With r2SCAN+rVV10, we obtain for Nb substituting for vanadium (15-fold site) in D88 pentavanadium trisilicide (1 out of 20) (remark: doubtful) an average DOS within approximately ±0.4 eV of the Fermi level of 0.693 states/eV per atom. Calculations on Mg6PdGa2 in P-62m with r²SCAN yield a modulus of rigidity (G) of 29.4 GPa, a Young modulus of 74.9 GPa, a Poisson coefficient of 0.27, a ρ_calc of 3.79 g/cm^3, a K of 53.5 GPa and an elastic anisotropy (universal index) of 0.76. Experiment gives Li2GeO3 (phase not stated) an optical gap of 6.0 eV (approximate value, photoluminescence). With r²SCAN, we obtain for Li2GeO3 in C2/m a computed energy gap of 5.29 eV. With r2SCAN with HSE06 band edges, we obtain for an interstitial H atom in Lu5GaS9 in #2 (at the allowed chemical potentials that minimize its formation energy) a formation energy at the VBM for charge state +1 of -0.12 eV and a formation energy at the VBM for charge state -1 of 3.92 eV. Calculations on LiAg2Br3 in #9 with r2SCAN+rVV10 yield an electron density-of-states effective mass of 0.32 mₑ, an electron effective density of states (Nc) at 300 K of 4.6e+18 per cm³, an energy difference between the first and second conduction bands of 1.95 eV, a mh* of 1.9 mₑ, a hole DOS mass mdh of 2.0 mₑ and a 300 K effective density of valence-band states NV of 7.3e+19 per cm³. Calculations on protactinium pentachloride (PaCl5) in #15 with r2SCAN+rVV10 shifted to the HSE06 gap yield a static refractive index n(0) of 1.91, an ε∞ of 3.64, a refractive index n (λ = 589 nm) of 1.98, a long-wavelength birefringence of 0.032, a refractive-index anisotropy at 589 nm of 0.024 and a Vd of 17. With r2SCAN+U, we obtain for iron(III) tellurite (Fe2(TeO3)3) in #62 a pressure coefficient of the band gap dE_g/dP of 1.5 meV/GPa, a computed slope of Eg versus the natural logarithm of volume of -0.07 eV, a computed direct-gap volume deformation potential aV of 0.06 eV, a slope of ln(magnetic moment) vs. ln(volume) of 0.00 and a K of 44.8 GPa. Calculations on C30H34Co2N4O8 in #2 with r2SCAN+rVV10 yield an average QTAIM charge of N of -1.31 e, an average QTAIM charge of H of 0.07 e, an average QTAIM charge of Co of 1.37 e, an average QTAIM charge of C of 0.34 e and an average QTAIM charge of O of -1.26 e. Calculations on YV6Ge6 in #191 with r²SCAN yield an interband ε2 at 0.5 eV of 62, an interband ε2 at 0.75 eV of 59, an interband ε2 at 1 eV of 42, an interband ε2 at 1.25 eV of 32, an interband ε2 at 1.5 eV of 23 and an interband ε2 at 2 eV of 17. Calculations on negative charge carriers (e⁻) in Rb2SrCr2O8 in #166 with HSE06 with spin–orbit coupling yield a S (300 K, doping 1e+18 cm⁻³) of -720 μV/K, a S (300 K, doping 1e+19 cm⁻³) of -522 μV/K, a S (300 K, doping 1e+20 cm⁻³) of -325 μV/K and a S (300 K, doping 1e+21 cm⁻³) of -138 μV/K. With r²SCAN, we obtain for Zr2V3W in #166 a μ_0M_s of 0.041 T and a degree of spin polarisation at the Fermi energy of -1 %. Experimentally, C4H14Cl2N2O6Zn (C2/c) has a volume of 9.82 Å³/atom (293 K, diffraction). With r2SCAN+rVV10, we obtain for C4H14Cl2N2O6Zn in C2/c a cell volume per atom of 9.3 Å3/atom.